Computed values

Task: estimate the r2SCAN+U result for MnAsO4 in Pnc2.
Answer: cell volume per atom 9.6 Å³/atom
Experimentally, MnAsO4 (P21/c) has a volume of 11.89 Å³/atom (293 K, diffraction).

Q: What does r²SCAN give for Pd₂AgSb₂ in C2/m, No. 12?
A: The absorptive part of the interband relative permittivity at 3 eV is 7.4 and the absorptive part of the interband relative permittivity at 5 eV is 6.6.

Task: estimate the r²SCAN result for Ag₂GaSbS₄ in Pmn2₁, No. 31 (300 K).
Answer: phononic part of the thermal conductivity 0.90 W/m-K, κ_lat without phonon-isotope scattering 0.90 W/m-K, lattice thermal conductivity at a crystallite size of 100 nm 0.67 W/m-K, phonon thermal diffusivity 0.54 mm²/s, ρc_v 1.66 MJ/(m³ K) and heat-capacity-weighted mean anharmonic linewidth relative to frequency (%) 5.1

Task: estimate the r2SCAN with HSE06 band edges result for crystalline Mo₃Ta on amorphous HfO₂ (remark: a learned potential made the glass; doubtful).
Answer: EF − Ev at the interface 3.908 eV

Task: estimate the r2SCAN+rVV10 result for Eu₂AsI in R3̄m, No. 166.
Answer: centroid of the occupied As 4p PDOS (EF = 0) -2.17 eV, electron occupation of the 5p subshell per iodine atom 5.2 and centroid of the occupied I 5p PDOS (EF = 0) -5.19 eV

Q: What does r2SCAN+rVV10 give for the 119Sn Mössbauer spectrum of Sc₄SnTe₄ in C2/m, No. 12?
A: The Sn Mössbauer isomer shift with respect to CaSnO₃ or SnO₂ is 1.92 mm/s, the tin quadrupole splitting Δ is -0.21 mm/s, the principal component of the electric field gradient at the tin site is 2.56 ×10²¹ V/m² and the Sn quadrupolar asymmetry parameter ηQ is 0.08.

Task: estimate the r2SCAN+rVV10 result for ScNiBi(100) (F4̄3m) covered by WC(101̄0) (P6̄m2) (remark: this method failed a lab check: work of separation).
Answer: ideal work of separation (W_sep) 2.96 J/m²

Task: estimate the HSE06 result for Mg on Hf's site next to Sn on Hf's site in monoclinic HfO2 in P21/c (remark: the host may rearrange around Mg_Hf–Sn_Hf(+2); the host may rearrange around Mg_Hf(+1)).
Answer: Eb (positive = bound) for Mg(Hf)⁺ + Sn(Hf)⁺ ⇌ (Mg(Hf)–Sn(Hf))²⁺ 0.31 eV

Q: What does r²SCAN give for LaMg₄Rh in Pmma, No. 51?
A: The ħω_p is 3.51 eV, the root-mean-square Fermi velocity is 4.66 ×10⁵ m/s, the ρ0 × λ is 19.9 ×10⁻¹⁶ Ω m², the ωp,min is 2.66 eV, the maximum plasma frequency is 4.41 eV and the resistivity × MFP along the best axis is 13.5 ×10⁻¹⁶ Ω m².

Q: What does r2SCAN and r2SCAN+U and r2SCAN+U+rVV10 give for NiO₂ in P6₃mc, No. 186?
A: The maximum Pockels coefficient r_max is 0.34 pm/V, the maximum electro-optic figure of merit n³r is 8.10 pm/V and the maximum electro-optic figure of merit n³r/ε (ε along the field) is 1.42 pm/V.

Task: estimate the r²SCAN result for LaSc₃S₆ in P2₁/m, No. 11 (300 K).
Answer: phononic part of the thermal conductivity 3.0 W/m-K, κ_lat without phonon-isotope scattering 3.0 W/m-K, lattice thermal conductivity at a crystallite size of 100 nm 2.3 W/m-K, phonon thermal diffusivity 1.7 mm²/s, ρc_v 1.78 MJ/(m³ K) and heat-capacity-weighted mean anharmonic linewidth relative to frequency (%) 1.6

Q: What does LDA give for an Ir-on-Si substitution in CdI2-type SiS₂ (substituted fraction x = 1/9) (remark: doubtful)?
A: The net spin magnetic moment per cell is 0.001 μB and the maximum spin magnetic moment on a single atom is 0.000 μB.